First-principles data

PBE+D3 run on cubic BAs (F-43m, #216) (remark: without LO-TO splitting) finished: highest zone-center phonon = 694 cm⁻¹; vs experimental value: highest zone-centre phonon = 698 cm⁻¹ (zinc blende, single crystal, 294 K, Raman spectroscopy)
DFT (PBEsol) run on TaMoN₂ (Pmm2, #25) (remark: without LO-TO splitting) finished: highest zone-center phonon = 621 cm⁻¹
PET-OMat-S (machine-learned potential) run on Al₄PN₃ (R3m, #160) (remark: without LO-TO splitting) finished: highest zone-center phonon = 729 cm⁻¹
DFT (PBEsol) run on HfAu₂Al (Fm-3m, #225) (remark: without LO-TO splitting) finished: highest zone-center phonon = 199 cm⁻¹
r²SCAN+rVV10 run on CsTlTe₂ (I-4m2, #119) (remark: without LO-TO splitting) finished: highest zone-center phonon = 140 cm⁻¹
MACE-MPA-0 (machine-learned potential) run on Ni₃AgIn₂ (P-6m2, #187) (remark: without LO-TO splitting) finished: highest zone-center phonon = 227 cm⁻¹
DFT (r2SCAN) run on CdHfF6 (Fm-3m) (remark: without LO-TO splitting) finished: highest zone-center phonon = 667 cm⁻¹
DFT (r2SCAN) run on W3Re (P42/mmc) (remark: without LO-TO splitting) finished: highest zone-center phonon = 239 cm⁻¹
DFT (PBEsol) run on TiRuAgGa (I-4m2) (remark: without LO-TO splitting) finished: highest zone-center phonon = 280 cm⁻¹
DFT-LDA run on NaHF₂ (R-3m, #166), at 4 GPa (remark: without LO-TO splitting) finished: highest zone-center phonon = 1948 cm⁻¹; vs experimental value: NaHF2 (R-3m) at ambient pressure: highest zone-centre phonon = 1500 cm⁻¹ (A2u, HF2 asymmetric stretch, broad band, vibrational and neutron spectroscopy)
r²SCAN+rVV10 run on double perovskite Ba2YSbO6 (Fm-3m) (remark: without LO-TO splitting) finished: highest zone-center phonon = 770 cm⁻¹
DFT-LDA run on ScInAlN₃ (P3m1, #156) (remark: without LO-TO splitting) finished: highest zone-center phonon = 680 cm⁻¹
DFT (r2SCAN) run on rocksalt HfN, +1% uniaxial strain along [001] (remark: without LO-TO splitting) finished: highest zone-center phonon = 497 cm⁻¹
PET-OMat-S+D3(BJ) (machine-learned potential) run on ZnO (F-43m, #216) (remark: without LO-TO splitting) finished: highest zone-center phonon = 378 cm⁻¹; vs experimental value: ZnO (P63mc): highest zone-centre phonon = 552 cm⁻¹ (the silent B1 mode, at 10 K, by inelastic neutron scattering, on a single crystal)
DFT (PBEsol) run on ordered AlP₀.₅Sb₀.₅ (P3m1, #156), -4.5% biaxial strain in the (0001) plane (remark: without LO-TO splitting) finished: highest zone-center phonon = 424 cm⁻¹
PET-OMAD-S (machine-learned potential) run on InGa₂AlSb₄ (Pmm2, #25) (remark: without LO-TO splitting) finished: highest zone-center phonon = 317 cm⁻¹